Computed values

NaAu(IO3)4 (P1) | r²SCAN | ΔE_hull: 7 meV per atom | cohesive energy: 2.85 eV atom⁻¹ | crystal density: 5.40 g cm⁻³ | formation energy with SOC: -0.423 eV atom⁻¹
Pd3Sn (Fm-3m) | r²SCAN | electronic DOS in a window of about ±0.2 eV centered on the Fermi energy: 0.401 states/eV per atom | average band velocity magnitude at EF: 8.818 10⁵ m/s
MgHf3N4 (Pm-3m) | G0W0 from r2SCAN | hot-electron lifetime at 2 eV (G0W0): 9.2 fs | single-shot GW inelastic MFP of excited electrons at 2 eV: 7.1 nm | single-shot GW inelastic MFP of excited electrons at 5 eV: 1.5 nm | G0W0 hole lifetime at 2 eV: 6.0 fs | hole IMFP at 2 eV (G0W0): 4.9 nm
Cs2LiInCl6 (Fm-3m) | MS1 | average volume per atom: 28.4 Å³ per atom; vs measured: Cs2LiInCl6 (R-3m): volume = 28.02 Å³/atom (diffraction)